| Compound | Symmetry | System | experiment | Functional | Result |
|---|---|---|---|---|---|
| hexagonal SrAuSb | P63/mmc | - | - | DFT-PBEsol | lowest zone-center optical phonon frequency (negative if imaginary) 23.27 1/cm; mean linear thermal expansivity at 300 K 14.65 ppm/K; in-plane (⊥ c) coefficient of linear thermal expansion at 300 K 11.61 ppm/K; linear expansion coefficient α∥c at 300 K 20.72 ppm/K; thermodynamic Grüneisen parameter γth at 300 K 1.429; Cp at 300 K 74.67 J/(mol K) |
| trigonal In2PAs | P3m1 | - | - | PET-OMAD-S (machine-learned potential) | entropy at 298.15 K 144.32 J/(mol K) |
| Na2O | Fm-3m | at 2.5 GPa | Na2O (Fm-3m) at ambient pressure: heat capacity 69.12 J/(mol K) (298 K), standard entropy 72.8 J/(mol K) (298 K) | DFT-PBEsol | lowest zone-center optical phonon frequency (negative if imaginary) 254.9 1/cm; mean linear thermal expansivity at 300 K 21.41 ppm/K; thermodynamic Grüneisen parameter γth at 300 K 1.413; Cp at 300 K 67.62 J/(mol K); entropy at 298.15 K 70.80 J/(mol K) |
| B20 PtAl | P213 | at 5 GPa | - | PET-OMAD-S (machine-learned potential) | lowest zone-center optical phonon frequency (negative if imaginary) 97.43 1/cm; mean linear thermal expansivity at 300 K 9.296 ppm/K; thermodynamic Grüneisen parameter γth at 300 K 2.175; Cp at 300 K 45.98 J/(mol K); entropy at 298.15 K 60.38 J/(mol K) |
| defect chalcopyrite CdGa2S4 | I-4 | at 1.5 GPa | CdGa2S4 (I-4) at ambient pressure: heat capacity 162 J/(mol K) (300 K), standard entropy 226.1 J/(mol K) (298 K, heat capacity integration) | PET-OMAD-S (machine-learned potential) | lowest zone-center optical phonon frequency (negative if imaginary) 82.27 1/cm; mean linear thermal expansivity at 300 K 7.693 ppm/K; thermodynamic Grüneisen parameter γth at 300 K 0.608; Cp at 300 K 157.36 J/(mol K); entropy at 298.15 K 212.17 J/(mol K) |
| KCaI3 | R-3c | temperature: 300 | - | self-consistent phonons (a learned potential corrected by PBEsol, on DFT's structure as the potential relaxed it when warm) | lattice vibrational contribution to the entropy at 300 K within SCPH on a PBEsol-corrected potential 274.5 J/(mol K); lowest dynamically stable temperature from SCPH with a PBEsol-corrected potential 230 K |
| orthorhombic CaRe2O6 | Pmc21 | - | - | a learned potential, harmonic, at constant volume, on a structure that the potential relaxed and DFT didn't | harmonic phonon heat capacity at 298 K calculated with a machine-learned potential 168.3 J/(mol K) |
| LiMgPtSn | F-43m | - | - | PET-OMAD-S (machine-learned potential) | lowest zone-center optical phonon frequency (negative if imaginary) 118.2 1/cm; mean linear thermal expansivity at 300 K 16.23 ppm/K; thermodynamic Grüneisen parameter γth at 300 K 1.911; Cp at 300 K 94.12 J/(mol K); entropy at 298.15 K 131.76 J/(mol K) |
| cubic PbF2 | - | - | linear thermal expansion coefficient 25.4 10⁻⁶/K (295 K, X-ray diffraction), Grüneisen parameter 2.08 (fluorite, thermal expansion data), heat capacity 17.75 cal/(mol K) (β, 298 K), standard entropy 114.4 J/(mol K) (beta, 298.15 K) | DFT-PBEsol | mean linear thermal expansivity at 300 K 25.44 ppm/K; thermodynamic Grüneisen parameter γth at 300 K 2.574; Cp at 300 K 75.00 J/(mol K); entropy at 298.15 K 110.52 J/(mol K) |
| body-centered cubic Na | - | at 8 GPa | Na (Im-3m) at ambient pressure: linear thermal expansion coefficient 71 10⁻⁶/K, standard entropy 51.3 J/(mol K) (298.15 K, evaluated compilation); Na (bcc, Im-3m) at ambient pressure: Grüneisen parameter 1.2, heat capacity 28.24 J/(mol K) (298 K) | PET-OMAD-S (machine-learned potential) | mean linear thermal expansivity at 300 K 22.93 ppm/K; thermodynamic Grüneisen parameter γth at 300 K 1.240; Cp at 300 K 24.49 J/(mol K); entropy at 298.15 K 37.25 J/(mol K) |
| hexagonal LaHf4Zn8 | P6/mmm | element: La | - | a learned potential, harmonic, at constant volume, on a structure that the potential relaxed and DFT didn't | harmonic phonon heat capacity at 298 K calculated with a machine-learned potential 313 J/(mol K) |
| TaTiC2 | P4/mmm | - | - | PET-OMAD-S (machine-learned potential) | mean linear thermal expansivity at 300 K 6.685 ppm/K; thermodynamic Grüneisen parameter γth at 300 K 1.923; Cp at 300 K 71.96 J/(mol K); entropy at 298.15 K 66.36 J/(mol K) |